YInO3 (space group P63cm) / r2SCAN meta-GGA / isochoric heat capacity CV at T = 50 K 14.5 J/(mol K) / isochoric heat capacity CV at T = 100 K 42.0 J/(mol K) / isochoric heat capacity CV at T = 200 K 81.0 J/(mol K) / isochoric heat capacity CV at T = 298 K 100.0 J/(mol K) / isochoric heat capacity CV at T = 600 K 117.5 J/(mol K) / isochoric heat capacity CV at T = 1000 K 122.0 J/(mol K)
gallium(III) sulfide (Ga2S3) (space group Cm) / r2SCAN+rVV10 / isochoric heat capacity CV at T = 50 K 28.5 J/(mol K) / isochoric heat capacity CV at T = 100 K 60.0 J/(mol K) / isochoric heat capacity CV at T = 200 K 96.5 J/(mol K) / isochoric heat capacity CV at T = 298 K 110.0 J/(mol K) / isochoric heat capacity CV at T = 600 K 121.0 J/(mol K) / isochoric heat capacity CV at T = 1000 K 123.5 J/(mol K); vs observed: Ga2S3 (monoclinic ordered metal-deficient zinc blende, Cc): heat capacity 112.6 J/(mol K) (powder, 298 K, Tian-Calvet and relaxation calorimetry)
AuSb2F12 (space group P-1) / r2SCAN+rVV10 / isochoric heat capacity CV at T = 50 K 84 J/(mol K) / isochoric heat capacity CV at T = 100 K 165 J/(mol K) / isochoric heat capacity CV at T = 200 K 258 J/(mol K) / isochoric heat capacity CV at T = 298 K 304 J/(mol K) / isochoric heat capacity CV at T = 600 K 352 J/(mol K) / isochoric heat capacity CV at T = 1000 K 366 J/(mol K)
Cr4InMnS8 (space group F-43m) / r2SCAN meta-GGA / isochoric heat capacity CV at T = 50 K 55 J/(mol K) / isochoric heat capacity CV at T = 100 K 160 J/(mol K) / isochoric heat capacity CV at T = 200 K 274 J/(mol K) / isochoric heat capacity CV at T = 298 K 312 J/(mol K) / isochoric heat capacity CV at T = 600 K 339 J/(mol K) / isochoric heat capacity CV at T = 1000 K 346 J/(mol K)
LiNdTi2O6 (space group Pmc21) / r2SCAN meta-GGA / isochoric heat capacity CV at T = 50 K 18 J/(mol K) / isochoric heat capacity CV at T = 100 K 67 J/(mol K) / isochoric heat capacity CV at T = 200 K 149 J/(mol K) / isochoric heat capacity CV at T = 298 K 190 J/(mol K) / isochoric heat capacity CV at T = 600 K 231 J/(mol K) / isochoric heat capacity CV at T = 1000 K 243 J/(mol K)
BiGa8As7 (space group F-43m) / r2SCAN meta-GGA / isochoric heat capacity CV at T = 50 K 117 J/(mol K) / isochoric heat capacity CV at T = 100 K 245 J/(mol K) / isochoric heat capacity CV at T = 200 K 346 J/(mol K) / isochoric heat capacity CV at T = 298 K 373 J/(mol K) / isochoric heat capacity CV at T = 600 K 392 J/(mol K) / isochoric heat capacity CV at T = 1000 K 397 J/(mol K)
RuSi4P4 (space group P1) / r2SCAN meta-GGA / isochoric heat capacity CV at T = 50 K 15.3 J/(mol K) / isochoric heat capacity CV at T = 100 K 63.9 J/(mol K) / isochoric heat capacity CV at T = 200 K 143.1 J/(mol K) / isochoric heat capacity CV at T = 298 K 180.0 J/(mol K) / isochoric heat capacity CV at T = 600 K 211.5 J/(mol K) / isochoric heat capacity CV at T = 1000 K 219.6 J/(mol K)
WMn3O6 (space group R3) / r2SCAN+U / isochoric heat capacity CV at T = 50 K 33 J/(mol K) / isochoric heat capacity CV at T = 100 K 88 J/(mol K) / isochoric heat capacity CV at T = 200 K 161 J/(mol K) / isochoric heat capacity CV at T = 298 K 198 J/(mol K) / isochoric heat capacity CV at T = 600 K 234 J/(mol K) / isochoric heat capacity CV at T = 1000 K 243 J/(mol K)
NiCa4O6 (space group R-3c) / r2SCAN+U / isochoric heat capacity CV at T = 50 K 19 J/(mol K) / isochoric heat capacity CV at T = 100 K 78 J/(mol K) / isochoric heat capacity CV at T = 200 K 173 J/(mol K) / isochoric heat capacity CV at T = 298 K 218 J/(mol K) / isochoric heat capacity CV at T = 600 K 257 J/(mol K) / isochoric heat capacity CV at T = 1000 K 268 J/(mol K)
AgPS2 (space group R-3) / r2SCAN meta-GGA / isochoric heat capacity CV at T = 50 K 32.0 J/(mol K) / isochoric heat capacity CV at T = 100 K 56.4 J/(mol K) / isochoric heat capacity CV at T = 200 K 80.0 J/(mol K) / isochoric heat capacity CV at T = 298 K 89.2 J/(mol K) / isochoric heat capacity CV at T = 600 K 96.8 J/(mol K) / isochoric heat capacity CV at T = 1000 K 98.8 J/(mol K)
parawollastonite (calcium metasilicate) (CaSiO3) / r2SCAN meta-GGA / isochoric heat capacity CV at T = 50 K 10.0 J/(mol K) / isochoric heat capacity CV at T = 100 K 33.0 J/(mol K) / isochoric heat capacity CV at T = 200 K 66.0 J/(mol K) / isochoric heat capacity CV at T = 298 K 85.0 J/(mol K) / isochoric heat capacity CV at T = 600 K 110.0 J/(mol K) / isochoric heat capacity CV at T = 1000 K 118.5 J/(mol K); vs observed: CaSiO3 (phase not stated): heat capacity 85.27 J/(mol K) (single crystal, 298 K)
MgY2Te4 (space group C2/m) / r2SCAN+rVV10 / isochoric heat capacity CV at T = 50 K 77.7 J/(mol K) / isochoric heat capacity CV at T = 100 K 134.4 J/(mol K) / isochoric heat capacity CV at T = 200 K 162.4 J/(mol K) / isochoric heat capacity CV at T = 298 K 168.7 J/(mol K) / isochoric heat capacity CV at T = 600 K 172.9 J/(mol K) / isochoric heat capacity CV at T = 1000 K 174.3 J/(mol K)
NbMnO4 (space group C2/m) / r2SCAN+U / isochoric heat capacity CV at T = 50 K 13.2 J/(mol K) / isochoric heat capacity CV at T = 100 K 44.4 J/(mol K) / isochoric heat capacity CV at T = 200 K 89.4 J/(mol K) / isochoric heat capacity CV at T = 298 K 112.2 J/(mol K) / isochoric heat capacity CV at T = 600 K 137.4 J/(mol K) / isochoric heat capacity CV at T = 1000 K 145.2 J/(mol K)
Cu2Ba4O7 (space group P21/c) / r2SCAN meta-GGA / isochoric heat capacity CV at T = 50 K 68 J/(mol K) / isochoric heat capacity CV at T = 100 K 150 J/(mol K) / isochoric heat capacity CV at T = 200 K 239 J/(mol K) / isochoric heat capacity CV at T = 298 K 277 J/(mol K) / isochoric heat capacity CV at T = 600 K 311 J/(mol K) / isochoric heat capacity CV at T = 1000 K 320 J/(mol K)
C20H20MnN2O8 (space group P-1) / r2SCAN+rVV10 / isochoric heat capacity CV at T = 50 K 102 J/(mol K) / isochoric heat capacity CV at T = 100 K 199 J/(mol K) / isochoric heat capacity CV at T = 200 K 347 J/(mol K) / isochoric heat capacity CV at T = 298 K 484 J/(mol K) / isochoric heat capacity CV at T = 600 K 801 J/(mol K) / isochoric heat capacity CV at T = 1000 K 1000 J/(mol K)
Ag2SrGeS4 (space group I222) / r2SCAN meta-GGA / isochoric heat capacity CV at T = 50 K 76.8 J/(mol K) / isochoric heat capacity CV at T = 100 K 127.2 J/(mol K) / isochoric heat capacity CV at T = 200 K 170.4 J/(mol K) / isochoric heat capacity CV at T = 298 K 184.8 J/(mol K) / isochoric heat capacity CV at T = 600 K 195.2 J/(mol K) / isochoric heat capacity CV at T = 1000 K 198.4 J/(mol K)
Sc2Ba3H2O5 (space group I4/mmm) / r2SCAN meta-GGA / isochoric heat capacity CV at T = 50 K 52 J/(mol K) / isochoric heat capacity CV at T = 100 K 112 J/(mol K) / isochoric heat capacity CV at T = 200 K 191 J/(mol K) / isochoric heat capacity CV at T = 298 K 234 J/(mol K) / isochoric heat capacity CV at T = 600 K 278 J/(mol K) / isochoric heat capacity CV at T = 1000 K 292 J/(mol K)
AuAgP3 (space group C2/m) / r2SCAN meta-GGA / isochoric heat capacity CV at T = 50 K 40.0 J/(mol K) / isochoric heat capacity CV at T = 100 K 65.0 J/(mol K) / isochoric heat capacity CV at T = 200 K 96.5 J/(mol K) / isochoric heat capacity CV at T = 298 K 109.5 J/(mol K) / isochoric heat capacity CV at T = 600 K 120.5 J/(mol K) / isochoric heat capacity CV at T = 1000 K 123.0 J/(mol K)
TaY2LaO7 (space group Cmcm) / r2SCAN meta-GGA / isochoric heat capacity CV at T = 50 K 35 J/(mol K) / isochoric heat capacity CV at T = 100 K 97 J/(mol K) / isochoric heat capacity CV at T = 200 K 179 J/(mol K) / isochoric heat capacity CV at T = 298 K 219 J/(mol K) / isochoric heat capacity CV at T = 600 K 257 J/(mol K) / isochoric heat capacity CV at T = 1000 K 268 J/(mol K)
InF2 (space group C2/c) / r2SCAN meta-GGA / isochoric heat capacity CV at T = 50 K 23.4 J/(mol K) / isochoric heat capacity CV at T = 100 K 42.3 J/(mol K) / isochoric heat capacity CV at T = 200 K 60.0 J/(mol K) / isochoric heat capacity CV at T = 298 K 66.9 J/(mol K) / isochoric heat capacity CV at T = 600 K 72.6 J/(mol K) / isochoric heat capacity CV at T = 1000 K 74.1 J/(mol K)
SRO (SrRuO3) (space group P21/m) / r2SCAN meta-GGA / isochoric heat capacity CV at T = 50 K 15.5 J/(mol K) / isochoric heat capacity CV at T = 100 K 42.0 J/(mol K) / isochoric heat capacity CV at T = 200 K 79.0 J/(mol K) / isochoric heat capacity CV at T = 298 K 98.0 J/(mol K) / isochoric heat capacity CV at T = 600 K 116.5 J/(mol K) / isochoric heat capacity CV at T = 1000 K 121.5 J/(mol K)
In3MnMg2S8 (space group C2/m) / r2SCAN meta-GGA / isochoric heat capacity CV at T = 50 K 74 J/(mol K) / isochoric heat capacity CV at T = 100 K 181 J/(mol K) / isochoric heat capacity CV at T = 200 K 284 J/(mol K) / isochoric heat capacity CV at T = 298 K 316 J/(mol K) / isochoric heat capacity CV at T = 600 K 340 J/(mol K) / isochoric heat capacity CV at T = 1000 K 346 J/(mol K)
AlCoLa2O6 (space group R-3) / r2SCAN+U / isochoric heat capacity CV at T = 50 K 26 J/(mol K) / isochoric heat capacity CV at T = 100 K 74 J/(mol K) / isochoric heat capacity CV at T = 200 K 150 J/(mol K) / isochoric heat capacity CV at T = 298 K 191 J/(mol K) / isochoric heat capacity CV at T = 600 K 232 J/(mol K) / isochoric heat capacity CV at T = 1000 K 243 J/(mol K)
Mn7F16 (space group R-3) / r2SCAN+U / isochoric heat capacity CV at T = 50 K 99 J/(mol K) / isochoric heat capacity CV at T = 100 K 251 J/(mol K) / isochoric heat capacity CV at T = 200 K 428 J/(mol K) / isochoric heat capacity CV at T = 298 K 497 J/(mol K) / isochoric heat capacity CV at T = 600 K 552 J/(mol K) / isochoric heat capacity CV at T = 1000 K 566 J/(mol K)
C18H20CoN4O6 (space group P-1) / r2SCAN+rVV10 / isochoric heat capacity CV at T = 50 K 88 J/(mol K) / isochoric heat capacity CV at T = 100 K 186 J/(mol K) / isochoric heat capacity CV at T = 200 K 328 J/(mol K) / isochoric heat capacity CV at T = 298 K 456 J/(mol K) / isochoric heat capacity CV at T = 600 K 760 J/(mol K) / isochoric heat capacity CV at T = 1000 K 956 J/(mol K)
AlCrGeO6 (space group P42nm) / r2SCAN+U / isochoric heat capacity CV at T = 50 K 7.2 J/(mol K) / isochoric heat capacity CV at T = 100 K 37.8 J/(mol K) / isochoric heat capacity CV at T = 200 K 108.9 J/(mol K) / isochoric heat capacity CV at T = 298 K 153.9 J/(mol K) / isochoric heat capacity CV at T = 600 K 202.5 J/(mol K) / isochoric heat capacity CV at T = 1000 K 216.0 J/(mol K)
CrAgP2Se6 (space group C2) / r2SCAN+rVV10 / isochoric heat capacity CV at T = 50 K 86 J/(mol K) / isochoric heat capacity CV at T = 100 K 154 J/(mol K) / isochoric heat capacity CV at T = 200 K 208 J/(mol K) / isochoric heat capacity CV at T = 298 K 228 J/(mol K) / isochoric heat capacity CV at T = 600 K 243 J/(mol K) / isochoric heat capacity CV at T = 1000 K 247 J/(mol K)
Li7TaO6 (space group R3) / r2SCAN meta-GGA / isochoric heat capacity CV at T = 50 K 18 J/(mol K) / isochoric heat capacity CV at T = 100 K 69 J/(mol K) / isochoric heat capacity CV at T = 200 K 181 J/(mol K) / isochoric heat capacity CV at T = 298 K 249 J/(mol K) / isochoric heat capacity CV at T = 600 K 318 J/(mol K) / isochoric heat capacity CV at T = 1000 K 337 J/(mol K)
MnCu2AgSe4 (space group I-42m) / r2SCAN meta-GGA / isochoric heat capacity CV at T = 50 K 82.4 J/(mol K) / isochoric heat capacity CV at T = 100 K 142.4 J/(mol K) / isochoric heat capacity CV at T = 200 K 180.8 J/(mol K) / isochoric heat capacity CV at T = 298 K 190.4 J/(mol K) / isochoric heat capacity CV at T = 600 K 197.6 J/(mol K) / isochoric heat capacity CV at T = 1000 K 198.4 J/(mol K)
Sn3Se4 (space group R-3m) / r2SCAN+rVV10 / isochoric heat capacity CV at T = 50 K 85.4 J/(mol K) / isochoric heat capacity CV at T = 100 K 140.7 J/(mol K) / isochoric heat capacity CV at T = 200 K 164.5 J/(mol K) / isochoric heat capacity CV at T = 298 K 170.1 J/(mol K) / isochoric heat capacity CV at T = 600 K 173.6 J/(mol K) / isochoric heat capacity CV at T = 1000 K 174.3 J/(mol K)
Li4Sm3Ge4 (space group Immm) / r2SCAN meta-GGA / isochoric heat capacity CV at T = 50 K 77 J/(mol K) / isochoric heat capacity CV at T = 100 K 150 J/(mol K) / isochoric heat capacity CV at T = 200 K 219 J/(mol K) / isochoric heat capacity CV at T = 298 K 245 J/(mol K) / isochoric heat capacity CV at T = 600 K 266 J/(mol K) / isochoric heat capacity CV at T = 1000 K 272 J/(mol K)
BaNa2Si2O6 (space group P21) / r2SCAN meta-GGA / isochoric heat capacity CV at T = 50 K 41 J/(mol K) / isochoric heat capacity CV at T = 100 K 96 J/(mol K) / isochoric heat capacity CV at T = 200 K 162 J/(mol K) / isochoric heat capacity CV at T = 298 K 197 J/(mol K) / isochoric heat capacity CV at T = 600 K 245 J/(mol K) / isochoric heat capacity CV at T = 1000 K 263 J/(mol K)